Simulation summary

- thallium arsenic selenide (#160): PBE+D3 a 9.873 Å, lattice parameter c 7.110 Å [experiment: a = 9.87, c = 7.094 Å (single crystal)]
- TaMoNiAl (#216): DFT-r2SCAN a 6.166 Å
- cerussite (lead carbonate): PBE+D3 (remark: D3 may have made this false) a 6.250 Å, b 5.260 Å, lattice parameter c 8.647 Å [experiment: a = 6.141, b = 5.179, c = 8.492 Å (diffraction, on the paper's own axes)]
- chalcopyrite-type zinc silicon phosphide, Fe_Si, sublattice concentration 1/8: DFT-HSE06 a 5.390 Å, lattice parameter c 10.44 Å, average distance from the dopant site to its 4 nearest neighbors 2.172 Å, volume change per atom -0.755 %
- Pb7Se3Te4 (Cm), Bi substituting for Pb (site 2 of 7), 1 in 21: DFT-PBEsol (remark: doubtful: the k-mesh, or the interpolation on it, may be too coarse) a 7.693 Å, b 4.419 Å, lattice parameter c 25.80 Å
- double perovskite Ba2LuBiO6: DFT-r2SCAN a 8.547 Å, density 8.026 g/cc, average nearest-neighbor distance 2.289 Å
- cubic Laves phase NbCo2, Be_Co, sublattice concentration 1/16: DFT-r2SCAN a 6.660 Å, average distance from the dopant site to its 6 nearest neighbors 2.304 Å, volume change per atom -0.649 %
- dilithium tetraborate (#110): DFT-HSE06 a 9.467 Å, lattice parameter c 10.74 Å [experiment: a = 9.47, c = 10.279 Å (diomignite)]
- HfCuIr2Co2Al2 (#115), ε_biax = +3% in the (001) plane: DFT-r2SCAN a 4.346 Å, lattice parameter c 5.834 Å, density 12.03 g/cc, average nearest-neighbor distance 2.595 Å, distance from iridium to the closest atom in its first coordination shell 2.583 Å, maximum distance from Ir to its first-shell neighbors 3.073 Å
- Y9In3O2 (#164): DFT-r2SCAN a 6.806 Å, lattice parameter c 8.368 Å, density 5.820 g/cc, average nearest-neighbor distance 2.614 Å, distance from yttrium to the closest atom in its first coordination shell 2.363 Å, maximum distance from Y to its first-shell neighbors 2.428 Å
- SrNiTeO6 (#149): DFT-PBEsol a 5.019 Å, lattice parameter c 5.420 Å
- monoclinic bismuth trioxide: revPBE a 5.967 Å, b 8.675 Å, lattice parameter c 7.680 Å, unit-cell angle β 112.99 deg [experiment: a = 5.849, b = 8.166, c = 7.51 Å (monoclinic alpha, P21/c setting, on the paper's own axes)]
- orthorhombic CZGS: DFT-r2SCAN a 7.413 Å, b 6.482 Å, lattice parameter c 6.170 Å [experiment: a = 7.509, b = 6.479, c = 6.192 Å (powder, on the paper's own axes)]
- HfZr2TiN2 (#38), O_N (next to 2 Hf, 2 Ti and 2 Zr), sublattice concentration 1/8: DFT-r2SCAN a 3.221 Å, b 7.681 Å, lattice parameter c 7.261 Å, average distance from the dopant site to its 6 nearest neighbors 2.221 Å, volume change per atom -0.028 %
- magnesium telluride (#136), pressurized to 1 GPa: DFT-r2SCAN a 7.689 Å, lattice parameter c 4.631 Å, density 3.686 g/cc, average nearest-neighbor distance 2.756 Å, distance from magnesium to the closest atom in its first coordination shell 2.756 Å, maximum distance from Mg to its first-shell neighbors 2.793 Å [experiment: MgTe (wurtzite, P63mc) at ambient pressure: density 3.85 g/cm³]
- tetragonal strontium titanium oxide (#140), Ir_Ti, sublattice concentration 1/8: DFT-r2SCAN a 5.515 Å, lattice parameter c 7.859 Å, average distance from the dopant site to its 6 nearest neighbors 1.982 Å, volume change per atom 0.287 %